YTiRu2 in P4/mmm, no. 123; r²SCAN; modulus of elasticity in shear 67.1 GPa; Young's modulus 177 GPa; Poisson ratio (ν) 0.32; theoretical density 8.35 g/cm^3; bulk modulus under hydrostatic loading 162 GPa; universal anisotropy 0.60
La8NiIr5 in I-4, no. 82; r²SCAN; heat of formation -0.7 eV/atom
Ca2Os2I in P63/mmc, no. 194; r²SCAN+rVV10; number of electrons in occupied 5d states per Os atom 7.1; E_F-referenced center of mass of the occupied Os 5d partial DOS -3.28 eV; number of electrons in occupied 5p states per I atom 5.7; E_F-referenced center of mass of the occupied I 5p partial DOS -4.91 eV
EuIrSn2 in Cmcm, no. 63, 119Sn Mössbauer spectrum; r²SCAN; isomer shift at Sn nuclei (CaSnO3 or SnO2 standard) 1.78 mm/s; Mössbauer quadrupole splitting of tin -1.19 mm/s; electric field gradient (EFG) V_zz at tin nuclei 14.2 ×10²¹ V/m²; Sn-site field-gradient asymmetry parameter 0.31
cubic diamond (carbon), Ge_C–C_i center; HSE06; pair binding energy ((Ge_C–C_i) (q = +1) from Ge_C (q = 0) + C_i (q = +1), positive means attraction) 1.23 eV; pair binding energy ((Ge_C–C_i) (q = 0) from Ge_C (q = 0) + C_i (q = 0), positive means attraction) 1.38 eV; pair binding energy ((Ge_C–C_i) (q = -1) from Ge_C (q = 0) + C_i (q = -1), positive means attraction) 2.55 eV
Na2Zn2Si2O7 in Ama2, no. 40, electrons; r²SCAN+SOC; S (300 K, doping 1e+18 cm⁻³) -392 μV/K; S (300 K, doping 1e+19 cm⁻³) -202 μV/K; S (300 K, doping 1e+20 cm⁻³) -64 μV/K
Cs3RbAuCl3 in Pm-3m, no. 221; r²SCAN; heat of formation -1.7 eV/atom
SrRuSi in P4/nmm, no. 129; r²SCAN; reflectance at 450 nm 37 %; reflectance at 550 nm 32 %; reflectance at 633 nm 30 %; reflectance at 650 nm 31 %
BaCaAg in I4mm; r²SCAN; average volume of barium atoms by Bader partitioning 36.5 Å³; average volume of calcium atoms by Bader partitioning 29.7 Å³; average volume of silver atoms by Bader partitioning 43.9 Å³
ZrVCr in Imma, no. 74; r²SCAN; reflectance at 450 nm 57 %; reflectance at 550 nm 59 %; reflectance at 633 nm 65 %; reflectance at 650 nm 65 %
PdTeO3 in P21/m, no. 11; r²SCAN+rVV10; shortest Te–O distance 1.89 Å; shortest Pd–O distance 2.02 Å
rubidium auride in Fm-3m, no. 225, in the CsAu lattice; PBEsol; computed energy gap 2.2 eV
Fe2ZnGaAl2 in Amm2, no. 38; HSE06 (remark: doubtful: it includes the strain energy of another functional's geometry); enthalpy of mixing ΔH_mix from the I4mm end members FeGaAl and FeZnAl 106.6 meV per atom
GaAl4Sb5 in Imm2; GW (G0W0 from r²SCAN); computed lowest direct bandgap 2.01 eV; quasiparticle renormalization factor Z at the VBM 0.78; quasiparticle weight at the conduction band minimum 0.78; computed E_g (with SOC) 1.57 eV; computed spin-orbit-corrected direct band-gap energy 1.80 eV [measured: Al0.8Ga0.2Sb (alloy, F-43m): band gap 1.49 eV (300 K, cast ingot, p-type 8.6e17 to 2.8e18 cm-3, optical)]
Ti4AlC2S(11-20) surface in P-6m2, no. 187, 4.7 Å thin film; HISS; computed energy gap 0.0 eV
α-silver gallate; GW (G0W0 from r²SCAN); computed lowest direct bandgap 3.62 eV; quasiparticle renormalization factor Z at the VBM 0.76; quasiparticle weight at the conduction band minimum 0.80; computed E_g (with SOC) 2.12 eV; computed spin-orbit-corrected direct band-gap energy 3.58 eV [measured: band gap 2.38 eV (α, delafossite); AgGaO2 (Pna21): band gap 2.2 eV (powder)]
Ga4SnSb2Te in I-42m, no. 121; r²SCAN+rVV10; convex hull distance ΔE_hull 21 meV per atom; E_coh per atom 3.15 eV/atom; theoretical density 5.51 g/cm^3; formation energy with SOC -0.184 eV/atom
WPdSi2 in P4/mmm; PET-OMAD-S (machine-learned potential); Voigt–Reuss–Hill shear modulus 42.87 GPa; VRH Young's modulus 120.0 GPa; C11 244.3 GPa; C12 216.3 GPa; C13 132.7 GPa; C33 337.1 GPa
MnAl2Te4(001) surface in I-42m, no. 121, top layer half a layer of Mn, then 2 Te, from the bulk band edges; HSE06; E_vac − E_CBM 4.2 eV
ZnP in P-1, no. 2; r²SCAN; Im ε_inter at ħω = 0.5 eV 3.5; Im ε_inter at ħω = 0.75 eV 3.0; Im ε_inter at ħω = 1 eV 2.6; Im ε_inter at ħω = 1.25 eV 2.5; Im ε_inter at ħω = 1.5 eV 3.0; Im ε_inter at ħω = 2 eV 5.4
MgZn in Cmmm, no. 65; r²SCAN; absorption cross section per unit volume of a small sphere in water from 400 to 700 nm 6.7 μm²/μm³; absorption cross section per unit volume of a small sphere in water from 700 to 1350 nm 1.4 μm²/μm³
K3LaNd2O6 in C2/m, no. 12; r²SCAN shifted to the HSE06 gap; refractive index n for 589 nm light polarised at 34° to the c axis 1.80; refractive index along the b axis at 589 nm 1.90; index of refraction at 49° to the a-axis for a wavelength of 589 nm 1.90
GaMoO3 in C2/c; r²SCAN+U; electric field gradient (EFG) V_zz at gallium nuclei 5.51 ×10²¹ V/m²; Ga-site field-gradient asymmetry parameter 0.59; Ga quadrupolar coupling constant C_Q (absolute value) 22.8 MHz; highest ν_NQR(Ga) 12.0 MHz
La7GdO12 in I212121, no. 24; r²SCAN; root-mean-square displacement of lanthanum atoms along a at 298 K 0.072 Å; √⟨u_b²⟩ of La at 298 K 0.072 Å; root mean square atomic displacement (La, ∥ c, 298 K) 0.072 Å; root-mean-square displacement of gadolinium atoms along a at 298 K 0.068 Å; √⟨u_b²⟩ of Gd at 298 K 0.070 Å; root mean square atomic displacement (Gd, ∥ c, 298 K) 0.069 Å